Formula, Symmetry, System, Method, Remark, Result, experimental value
3R-NbS2, R3m, "atomically thin sheet, 1L", DFT-LDA, -, density of states within about 0.2 eV of the Fermi energy 0.855 states/eV per atom, -
Li4BaNi, P4/nbm, -, r2SCAN meta-GGA, -, magnetic moment per atom 0.00 μB per atom, -
Eu2Ti2O7, C2/m, -, "the Hubbard-I limit (on PBEsol, with multiplets scaled to measurement)", -, charge transfer energy Δ_CT from the occupied bands to the 4f shell 3.48 eV; lanthanide valence in the Hubbard-I approximation 3, -
Li3YBi2, Pmn21, -, r2SCAN with spin-orbit coupling, -, r²SCAN spin-splitting energy ΔE at the CBM 10 meV; r²SCAN VB-edge uniaxial spin fraction 97 %; VB-edge spin splitting Δ_v from r2SCAN 5 meV; split-off energy Δ_0 at the VBM in r²SCAN 1.179 eV; r2SCAN-calculated Rashba SOC parameter α of the VB edge 0.17 eV Å, -
Ba2SrSi3O9, C2/c, -, r2SCAN meta-GGA, -, calculated energy band gap 5.24 eV, -
MnTe, Cm, -, r2SCAN meta-GGA, -, atomic volume 28.8 Å³ per atom, MnTe (P63/mmc): volume = 25.20 Å³/atom (diffraction)
Al2PSb, P-4m2, +1% uniaxial strain along [100], PBEsol on HSE06 bands with spin–orbit coupling, doubtful, "electron mobility (directional average, 300 K) 790.4 cm²/(V s); average electron mobility perpendicular to the stress at room temperature 746.1 cm²/(V s); hole mobility μ_h at room temperature (averaged over directions) 564.4 cm²/(V s); μ_p (∥ stress, 300 K) 383.1 cm²/(V s); mean hole mobility transverse to the applied stress at room temperature 655.0 cm²/(V s)", -
SrMg2N2, P-3m1, -, DFT (PBE), -, calculated smallest direct gap 1.890 eV, -
Nd3AgSnS7, P63, without spin polarization, r2SCAN meta-GGA, -, enthalpy of formation -1.65 eV/atom, -
ThMn2P2, P21/m, -, r2SCAN meta-GGA, -, magnetic moment per atom 0.00 μB per atom, -
InGa3As2Sb2, Cmm2, +2% (001) biaxial strain, DFT (PBE), -, lowest zone-centre optic mode frequency (negative when imaginary) 51.19 cm⁻¹, -
CsAu2Bi, I41/amd, -, r2SCAN+rVV10, -, density ρ 7.94 g/cm³; cohesive energy 2.87 eV/atom; D(E_F) 0.139 per eV per atom, -